Calculated properties

formula  symmetry  system  functional  remark  calculated band gap [eV]  expt.
Mg4ZnGa  No. 123  -  HSE12+SOC  -  0.0  -
BaV2O2F8  P-1  -  hybrid DFT (HSE06)  -  5.2  -
beta-GaS  P63/mmc  -  HSE06+D3  -  2.5  band gap 2.5 eV
CoCd2O3  No. 9  -  DFT-LDA  not the ground state  0.0  -
Mg6RuGa2  No. 189  -  DFT (r2SCAN)  -  0.0  -
rhombohedral AgBiSe2  R-3m  -  hybrid DFT (HSE06)  -  0.7  AgBiSe2 (P-3m1): band gap 0.6 eV (at an unstated temperature)
SnGeSTe  No. 6  +1.5% axial strain in the [010] direction  r²SCAN0  -  1.6  -
Na3CuO2  No. 72  -  hybrid DFT (HSE06)  -  2.5  -
PbZrO4  No. 13  -  r²SCANh  -  3.2  -
Y4PdZn2Al  R-3m  (10-10) surface, 5.7 Å film  DFT-LDA  -  0.0  -
HfIrCu  No. 63  +1.6% equibiaxial strain in (010), other strain components zero  AM05  -  0.0  -
tavorite-type LiV(PO4)F  -  -  r²SCAN+U  -  1.7  -
C8H10O5  P21  -  hybrid DFT (HSE06)  -  4.9  -
KAgSeF6  P312  -  hybrid DFT (HSE06)  -  5.4  -
La8Ni2C  No. 12  -  DFT (r2SCAN)  -  0.0  -
rhombohedral Bi2Se3  R-3m  -  r²SCAN0  -  1.8  band gap 0.27 eV (tetradymite, 298 K)
Cr3WSb8  No. 89  -3.6% biaxial strain parallel to (110)  hybrid DFT (HSE06)  -  0.0  -
Co5Ni4  I4/mmm  -  DFT (r2SCAN)  -  0.0  -
Sr2AgO2Cl  No. 166  -  DFT (r2SCAN)  -  3.3  -
Y3Pd12Bi  No. 123  -  DFT (r2SCAN)  -  0.0  -
SrNiH6  No. 166  -  hybrid DFT (HSE06)  -  3.0  -
Ta2GeB  No. 194  -  N12  -  0.0  -
CuAgBiO4  No. 2  -  hybrid DFT (HSE06)  doubtful  0.3  -
Al2C  No. 194  -  hybrid DFT (HSE06)  -  0.4  -
Sr2HfTe4  Pbam  -  r²SCAN+rVV10  -  0.7  -
MnUF6·3H2O  No. 15  -  hybrid DFT (HSE06)  -  3.5  -
MoRe2As7  No. 64  -  hybrid DFT (HSE06)  -  1.3  -
Cu2HgGeSeTe3  No. 8  -  rSCAN  -  0.0  -
Au5Ag  No. 123  -  DFT (r2SCAN)  -  0.0  -
CsSr4(BO3)3  Ama2  -  hybrid DFT (HSE06)  -  6.3  -
RbSrCO3F  No. 187  -1% biaxial strain parallel to (10-10)  hybrid DFT (HSE06)  -  6.0  -
SrZnAsO  P-3m1  -  hybrid DFT (HSE06)  -  0.7  -